Computed values

Within vdW-DF2, B2 IrY is found to have a spin magnetic moment of Ir of 0.00 Bohr magnetons.

Mobile electrons in Ta₂Mg₃O₈ (space group #15) was studied in r²SCAN with spin–orbit coupling (remark: The electrons are so heavy that they may hop rather than move in bands, which the calculation assumes), where its Seebeck coefficient S at T = 900 K and doping concentration 1e+18 cm⁻³ equals -857 uV/K, its Seebeck coefficient S at T = 900 K and doping concentration 1e+19 cm⁻³ equals -658 uV/K, its Seebeck coefficient S at T = 900 K and doping concentration 1e+20 cm⁻³ equals -460 uV/K and its Seebeck coefficient S at T = 900 K and doping concentration 1e+21 cm⁻³ equals -262 uV/K.

Within r2SCAN meta-GGA, MgSi₁₆O₃₂ (space group #10) is found to have a density-of-states mass of conduction electrons of 1.4 m0, a conduction band effective density of states Nc at room temperature of 4.3e+19 cm⁻³, an energy separation to the next conduction band of 0.22 eV, an effective mass of a hole (m*h) of 23 m0, a valence band DOS mass of 9.3 m0 and an effective density of states in the valence band at room temperature of 7.1e+20 cm⁻³.

Within DFT (PBEsol), Zn₄Cr(110) (space group #87) (thickness t = 12.6 Å) is found to have a work function φ of 4.14 eV.

Within DFT (PBE), Ag₂KSbS₄ (space group #121) is found to have a mean atomic volume of 26.6 A^3/atom. Experimentally, Ag2KSbS4 (I-42m) has a volume of 25.01 Å³/atom (diffraction).

Within HSE06 hybrid DFT, PuRhInO₆ (space group #163) is found to have a computed band-gap energy of 1.80 eV.

Li₅VO₉P₂ (space group #72) was studied in r²SCAN with spin–orbit coupling, where its spin magnetization μ₀M equals 0.14 T.

AlIn₄N₅ (space group #160) was studied in r²SCANh, where its mean atomic volume equals 14.4 A^3/atom.

La substituting for Sr in MgSrGe (space group #62) (in the growth limit that most favours this defect) was studied in r²SCAN with HSE06 band edges (remark: further charges may be stable), where its energy of defect formation with the Fermi level at the gap centre equals 0.11 eV.

Ag₂SrF₁₁ (space group #140) was studied in r2SCAN meta-GGA, where its energy offset ΔE to the next same-spin valence band equals 0.59 eV.

Ni substituting for Co (site 1 of 7) in Cu₂Ag₅Co₇ (space group #156) (14.3% Ni doping) was studied in HISS, where its density of states N(E) averaged over approximately EF ± 0.4 eV equals 0.273 states/eV per atom, its near-EF spin polarization equals -16.99 %, its net spin magnetisation per cell equals 13.35 Bohr magnetons and its largest local spin magnetic moment μ_spin equals 2.346 Bohr magnetons.

Within perturbation theory (r²SCAN), Ag2MgSnSe4 (space group P-42m) is found to have an ε∞ used in AMSET of 7.9.